BeGeN2 (I-42d) by evGW0 from r2SCAN → least direct gap by evGW0 5.20 eV [experiment: BeGeN2 (Pmc21): band gap = 4.9 eV (powder, diffuse reflectance)]